Calculated properties

GGA-PBEsol run on HgTe [F-43m], at 2 GPa (remark: without LO-TO splitting) finished: maximum zone-center phonon frequency (no LO-TO splitting) = 122 1/cm [observed: HgTe (zinc blende, F-43m): highest zone-centre phonon = 116 cm⁻¹ (film, 1.5 K, resonant Raman scattering)]